First-principles data

- diamond cubic silicon, complex formed by C in an interstitial position and substitutional Au: DFT-HSE06 (remark: Au_Si–C_i can rearrange into a lower defect; shallow levels aren't counted) lowest stable charge state q_min -2 e
- triclinic AgC₂N₂H₄S (No. 2): r2SCAN+rVV10 and r2SCAN conduction-band Fröhlich electron–phonon coupling constant 3.90, Eb (electron polaron) 70 meV, polaron mass for electrons 2.8 m_e, valence-band Fröhlich constant 4.61, hole-polaron binding energy Eb 84 meV, effective longitudinal optical phonon frequency 17 meV
- monoclinic Ir₄Si₅ (No. 11): DFT-r2SCAN Eliashberg coupling constant λ 0.31, Σλ_ν/λ for the three lowest phonon branches (ν = 1–3) 31 %, superconducting critical temperature Tc 0.00 K, Tc^aniso 0.00 K, electronic specific heat coefficient γ including electron-phonon enhancement 3.8 mJ/(K² mol of formula units), DOS at EF summed over both spin channels 0.14 per eV per atom
- monoclinic NiPdNbTe₃ (No. 11): r2SCAN+rVV10 n(Ni 3d) per atom summed over filled states 8.9, occupied Ni 3d band center relative to the Fermi level -2.12 eV, n(Pd 4d) per atom summed over filled states 9.3, occupied Pd 4d band center relative to the Fermi level -3.17 eV, n(Nb 4d) per atom summed over filled states 4.3, occupied Nb 4d band center relative to the Fermi level -2.69 eV
- ScRuNiZn (Pmmm): DFT-PBEsol density of states N(E) averaged over approximately EF ± 0.2 eV 0.500 states/eV per atom, average vF 4.110 10⁵ m/s, modulus of rigidity (Hill average) 69.17 GPa, VRH Young's modulus 181.4 GPa, directionally averaged bare plasma frequency 4.440 eV, product of resistivity and electron mean free path, averaged over directions 12.31 10⁻¹⁶ Ω m²
- monoclinic C₁₂H₁₈IN (No. 4): r2SCAN+rVV10 n(I 5p) per atom summed over filled states 5.7, DOS-weighted average of E − E_VBM over occupied I 5p states -0.12 eV
- HZO (No. 7), complex formed by Si replacing Hf and Al replacing Zr, an ordered alloy: DFT-HSE06 (remark: some electrons of Al_Zr–Si_Hf(-2) may be the host's own) pairing energy (energy cost of separating the pair) for Al(Zr)⁻¹ + Si(Hf)⁻¹ → (Al(Zr)–Si(Hf))⁻² 0.24 eV
- LiMnPO4 (Cmcm), at 300 K: r2SCAN+U phonon thermal conductivity 6.0 W/(m K), κL (isotopically pure) 6.0 W/(m K), lattice contribution to the thermal conductivity with 100 nm grains 4.6 W/(m K), lattice component of thermal diffusivity 2.2 mm²/s, volumetric specific heat at constant volume 2.73 MJ/(m³ K), heat-capacity-weighted anharmonic linewidth (% of frequency) 3.1
- Yb6TeO12 (R-3): DFT-r2SCAN Te-site Vzz 3.19 ×10²¹ V/m², asymmetry parameter of the electric field gradient at Te 0.02
- triclinic C₁₆H₁₂F₃NO₄ (No. 2): r2SCAN+rVV10 n(C 2p) per atom summed over filled states 2.6, DOS-weighted average of E − E_VBM over occupied C 2p states -5.17 eV, n(H 1s) per atom summed over filled states 0.6, DOS-weighted average of E − E_VBM over occupied H 1s states -6.25 eV, n(O 2p) per atom summed over filled states 4.7, DOS-weighted average of E − E_VBM over occupied O 2p states -3.56 eV
- monoclinic Rb₃KAg₂Sb₂ (No. 6), Te replacing Sb (site 2 of 2), 1 in 8: DFT-r2SCAN (remark: doubtful) total spin moment ms of the cell 0.250 μB, largest single-site spin moment (m_max) 0.010 μB
- trigonal Ba₂NiOsO₆ (No. 164): r2SCAN+U net spin moment 0.0 μB per atom [experiment: saturation moment per atom = 0.071 μB (powder, 5 K, SQUID isothermal magnetization)]